Simulation summary

HSE gives BaSrLuBiO6 (space group F-43m, #216) a volume of 15.2 Å³ per atom.
PET-OMAD-S+D3(BJ) (machine-learned potential) gives C2H12B2N2 (space group P21/c) (at 6 GPa) a volume of 5.6 Å³ per atom. Measurements on C2H12B2N2 (P21/c) at ambient pressure find a volume of 7.55 Å³/atom (100 K, diffraction).
r²SCAN gives FeAlSn (space group I4mm, #107) a volume of 15.5 Å³ per atom.
PET-MAD-S 1.6 (machine-learned potential) gives LaIrP (space group I4_1md, #109) a volume of 20.8 Å³ per atom.
rev-vdW-DF2 gives Ca2Sn4SeS5 (space group Cmmm) a volume of 25.4 Å³ per atom.
GGA-PBEsol gives Na2Bi2O2SSe (space group P4mm) (+0.75% uniaxial strain along [001]) a volume of 18.9 Å³ per atom.
HSE predicts that stannite CZSiS (space group I-42m, #121) has a volume of 18.3 Å³ per atom. Experimentally, Cu2ZnSiS4 (Pmn21) has a volume of 18.26 Å³/atom (296 K, diffraction).
LDA predicts that 1T-palladium diselenide (uniaxial strain ε = +2% along [1-100]) has a volume of 18.8 Å³ per atom. Experimentally, unstrained PdSe2 (Pbca) has a volume of 21.20 Å³/atom (diffraction).
r²SCAN predicts that La2Pd3CuSn4 (space group P-4m2, #115) has a volume of 22.5 Å³ per atom.
r²SCAN+rVV10 predicts that MnIn2F6 (space group P-1, #2) has a volume of 13.5 Å³ per atom.
r²SCAN predicts that Li5GaGe2O8 (space group P2_1, #4) has a volume of 10.8 Å³ per atom.
r²SCAN gives CuSe2 (copper diselenide) (space group Pnnm, #58) a volume of 19.6 Å³ per atom. Experimentally, it has a volume of 20.40 Å³/atom (diffraction).
GGA-PBEsol gives Ni9Al2Si (space group P4/mmm, #123) (under 6 GPa pressure) a volume of 10.4 Å³ per atom.
r²SCAN predicts that Ir2AuSi4 (space group R-3m) has a volume of 16.1 Å³ per atom.
SCAN gives CoGe2Al6 (space group P-62m, #189) a volume of 15.7 Å³ per atom.
r²SCAN+D3(BJ) predicts that 3R-niobium disulphide (space group R3m, #160) has a volume of 19.4 Å³ per atom.